{"formula": "barium hexatitanate", "sg": "P-1, no. 2", "xc": "DFT (r2SCAN)", "principal EFG component V_zz at the Ba site [×10²¹ V/m²]": -1.80, "asymmetry parameter of the electric field gradient at Ba": 0.81, "absolute value of the nuclear quadrupole coupling constant of barium [MHz]": 10.3, "maximum barium nuclear quadrupole resonance (NQR) frequency [MHz]": 5.67}
{"formula": "Zr5Rh3", "sg": "P63/mcm", "xc": "DFT (r2SCAN)", "electrical resistivity along the a axis at room temperature [micro-ohm cm]": 290, "c-axis resistivity at room temperature [micro-ohm cm]": 98}
{"formula": "C₁₆H₁₃Cl", "sg": "P-1, no. 2", "xc": "hybrid DFT (HSE06)", "calculated band gap [eV]": 4.01}
{"formula": "Pt2Ga", "sg": "Pmma", "xc": "DFT (r2SCAN)", "plasma energy ħω_p [eV]": 1.86, "√⟨v_F²⟩ [×10⁵ m/s]": 3.66, "ρ·λ [×10⁻¹⁶ Ω m²]": 56.0, "smallest principal plasma frequency [eV]": 1.60, "plasma frequency along the direction where it is highest [eV]": 2.12, "product of bulk resistivity and mean free path (ρ_0λ) along the optimal axis [×10⁻¹⁶ Ω m²]": 41.0}
{"formula": "Zn₂Cu₂Ca₃As₄", "sg": "P-3m1, no. 164", "xc": "DFT (r2SCAN)", "average partial charge on calcium by Bader partitioning [e]": 1.44, "average partial charge on copper by Bader partitioning [e]": -0.14, "average partial charge on zinc by Bader partitioning [e]": 0.56, "average partial charge on arsenic by Bader partitioning [e]": -1.29}
{"formula": "Li4Sr2PbSn", "sg": "Pmm2", "xc": "hybrid DFT (HSE06)", "calculated band-gap energy (incl. SOC) [eV]": 0.00}
{"formula": "NiMnSb(111) on WS₂(0001)", "xc": "r2SCAN+rVV10", "d_min (film–substrate) [Å]": 2.41, "interface dipole potential [eV]": -0.93}
{"formula": "cubic titanium(IV) carbide", "xc": "DFT (r2SCAN)", "shear modulus [GPa]": 193, "Young modulus [GPa]": 466, "Poisson's ratio": 0.21, "density [g cm⁻³]": 4.91, "bulk modulus [GPa]": 264, "A^U": 0.00, "observed": "shear modulus = 182 GPa (isotropic average of measured elastic constants), Young's modulus = 440 GPa, Poisson's ratio = 0.199 (cubic, 293 K, polycrystal average from single-crystal data), density = 4.9 g/cm³ (fibre), bulk modulus = 242 GPa (NaCl structure, from elastic constants)"}
{"formula": "Ga₂Pt₄La₃", "sg": "C2/m, no. 12", "xc": "DFT (r2SCAN)", "principal EFG component V_zz at the Ga site [×10²¹ V/m²]": 7.97, "asymmetry parameter of the electric field gradient at Ga": 0.13, "absolute value of the nuclear quadrupole coupling constant of gallium [MHz]": 33.0, "maximum gallium nuclear quadrupole resonance (NQR) frequency [MHz]": 16.5}
{"formula": "CaMnPdAs2", "sg": "I-4m2", "xc": "r2SCAN + spin-orbit coupling", "orbital contribution to the Pd magnetic moment with spins oriented along the c axis [μ_B]": 0.011, "Pd orbital moment for magnetization along the a axis [μ_B]": 0.002}
{"formula": "Ca₂Li₄Si₂S₃", "sg": "R-3m, no. 166", "xc": "hybrid DFT (HSE06)", "calculated band gap [eV]": 1.45}
{"formula": "MnCdTl₂F₆", "sg": "Fm-3m, no. 225", "xc": "r2SCAN+U", "CBM effective mass [m₀]": 0.57}
{"formula": "CrIn₂F₄", "sg": "P2/m, no. 10", "xc": "r2SCAN+U+rVV10", "remark": "has imaginary modes; may be too low, without LO-TO splitting", "upper limit of the phonon spectrum [cm-1]": 433}
{"formula": "1L-WSSe (Se side down) on a NiSi₂(110) electrode", "xc": "r2SCAN+rVV10", "unrelaxed interfacial cleavage energy [J/m²]": 0.353, "equilibrium interlayer distance d_eq [Å]": 3.42, "contact work function [eV]": 5.031, "vacuum level (VL) shift due to the added sheet [eV]": 0.452}
{"formula": "Ba9Ge4O", "sg": "I4/m", "case": "(110) surface, ending in Ba over Ge, from the bulk band edges", "xc": "DFT (r2SCAN)", "E_vac − E_CBM [eV]": 1.70}
{"formula": "KIn₃Cr₂O₁₄H₆(01-12) slab", "sg": "R-3m, no. 166", "case": "terminated by 2 O over 2 H, KIn, 2 H, 2 O, O, 2 O, O and CrH, from the bulk band edges", "xc": "DFT (r2SCAN)", "E_vac − E_CBM [eV]": 4.85}